DFT results

Rb2PbSb4Te8 (P2/m) was studied in r2SCAN+rVV10 (remark: without LO-TO splitting), where its highest phonon wavenumber at q = 0 (without LO–TO splitting) equals 165 cm^-1.

ZrHfCN (#123) was studied in PBEsol (remark: without LO-TO splitting), where its highest phonon wavenumber at q = 0 (without LO–TO splitting) equals 549 cm^-1.

CuIr (#123) was studied in PET-OMAD-S (machine-learned potential) (remark: without LO-TO splitting), where its highest phonon wavenumber at q = 0 (without LO–TO splitting) equals 244 cm^-1.

RbCaIrH6 (P63mc) was studied in r2SCAN (remark: without LO-TO splitting), where its highest phonon wavenumber at q = 0 (without LO–TO splitting) equals 2078 cm^-1.

Heusler SnPd<sub>2</sub>Sc was studied in PBEsol (remark: without LO-TO splitting), where its highest phonon wavenumber at q = 0 (without LO–TO splitting) equals 211 cm^-1.

Within SevenNet-0 (machine-learned potential), Sr2LaNbO6 (P4/mmm) (remark: without LO-TO splitting) is found to have a highest phonon wavenumber at q = 0 (without LO–TO splitting) of 744 cm^-1.

anatase TiO<sub>2</sub> (pressure: 4.5 GPa) was studied in PBEsol (remark: without LO-TO splitting), where its highest phonon wavenumber at q = 0 (without LO–TO splitting) equals 638 cm^-1. In experiments on TiO2 (anatase, I41/amd) at ambient pressure, the highest zone-centre phonon is 639 cm⁻¹ (powder, Raman).

Within r2SCAN, NbTi<sub>3</sub>N<sub>4</sub> (#221) (remark: without LO-TO splitting) is found to have a highest phonon wavenumber at q = 0 (without LO–TO splitting) of 573 cm^-1.

LiRbSe (#129) was studied in PET-OMAD-S (machine-learned potential) (remark: without LO-TO splitting), where its highest phonon wavenumber at q = 0 (without LO–TO splitting) equals 347 cm^-1.

Li2ScZrN3 (R3m) was studied in r2SCAN (remark: without LO-TO splitting), where its highest phonon wavenumber at q = 0 (without LO–TO splitting) equals 658 cm^-1.

Within r2SCAN+rVV10, AlLiNa<sub>2</sub>F<sub>6</sub> (#225) (remark: without LO-TO splitting) is found to have a highest phonon wavenumber at q = 0 (without LO–TO splitting) of 637 cm^-1.

Ag<sub>4</sub>Sc (#87) was studied in PET-OMAD-S (machine-learned potential) (remark: without LO-TO splitting), where its highest phonon wavenumber at q = 0 (without LO–TO splitting) equals 220 cm^-1.

Within HSE06, LaFrO<sub>2</sub> (#152) (remark: without LO-TO splitting) is found to have a highest phonon wavenumber at q = 0 (without LO–TO splitting) of 623 cm^-1.

half-Heusler NiLuSb was studied in PET-OMat-S (machine-learned potential) (remark: without LO-TO splitting), where its highest phonon wavenumber at q = 0 (without LO–TO splitting) equals 187 cm^-1.

Within PBEsol, CdSeO<sub>3</sub> (#167) (remark: without LO-TO splitting) is found to have a highest phonon wavenumber at q = 0 (without LO–TO splitting) of 586 cm^-1.

SnCuAuIn (#156) was studied in PET-MAD-S 1.6 (machine-learned potential) (remark: without LO-TO splitting), where its highest phonon wavenumber at q = 0 (without LO–TO splitting) equals 200 cm^-1.